- Zr2N2S(10-10) (P63/mmc)/CdSe(10-10) (P63mc): r2SCAN+rVV10 with HSE06 band edges hole barrier from Zr2N2S into CdSe 0.71 eV, electron barrier from CdSe into Zr2N2S 0.68 eV
- BaNi2Sn2O7 (I4/mmm): HSE theoretical energy band gap 3.0 eV
- tetragonal Sc5Ag3 (#123): r²SCAN V/N 21 Å3/atom
- rhombohedral NaZrS2 (#166): r²SCAN Vzz at the Na nucleus -0.35 ×10²¹ V/m², EFG asymmetry parameter η at the Na site 0.00, Na NQCC (absolute value) 0.872 MHz, highest nuclear quadrupole resonance frequency of sodium 0.436 MHz, Vzz at the Zr nucleus -2.22 ×10²¹ V/m², EFG asymmetry parameter η at the Zr site 0.00
- rhombohedral Y3MoO6 (#148): r2SCAN+U calculated density 5.35 g/cm³, decomposition energy ΔEd (compound minus competing phases) -6 meV atom⁻¹
- orthorhombic Sr3Ni2O5 (#71): r2SCAN+U modulus of rigidity 76 GPa, modulus of elasticity 189 GPa
- monoclinic SrCoRuO5 (#15): r2SCAN+U E_form -1.7 eV per atom
- tetragonal Ca2TiIr4Ge3 (#115): r²SCAN D(EF) 0.42 per eV per atom
- rhombohedral Ra2LaBiO6 (#148): r2SCAN with spin–orbit coupling energy separation of the spin-split valence bands 0.00 meV, spin-splitting parameter α of the valence band 0.00 eV Å, spin-orbit-induced spin splitting in the conduction band 0.00 meV, linear spin-splitting coefficient of the conduction band 0.00 eV Å
- orthorhombic LiCdTeBr (#31), Se substitutional on Br (Se(Br)): the study of a defect (r2SCAN, against HSE06's band edges, with one trapped carrier's self-interaction removed) defect formation enthalpy at mid-gap EF under the growth conditions most favourable to the defect -0.11 eV
- wurtzite Si0.5Ge0.5, external pressure of 2 GPa: WC (remark: without LO-TO splitting) ω_max(Γ) 417 cm^-1 [expt.: Si0.5Ge0.5 (diamond-type random alloy, Fd-3m): highest zone-centre phonon = 490 cm⁻¹ (film, 300 K, Raman scattering)]
- hexagonal EuZnSi (#194): r²SCAN Im ε_inter at ħω = 3 eV 8.4, Im ε_inter at ħω = 5 eV 8.4